We ran r2SCAN-L on tetragonal TiAu4 [I4/m, #87] and found that its mean atomic volume is 17 Å^3/atom.
When cubic ytterbium monophosphide [Fm-3m, #225] is calculated with revPBE, the mean atomic volume is 23 Å^3/atom. In the lab, it shows a volume of 21.39 Å³/atom (diffraction).
When EuCo4P3 [P4/mmm] (-1% biaxial strain in the (001) plane) is calculated with DFT-HSE06, the mean atomic volume is 13 Å^3/atom.
When trigonal GeSSe [P3m1, #156] is calculated with r2SCAN+D3(BJ), the mean atomic volume is 21 Å^3/atom.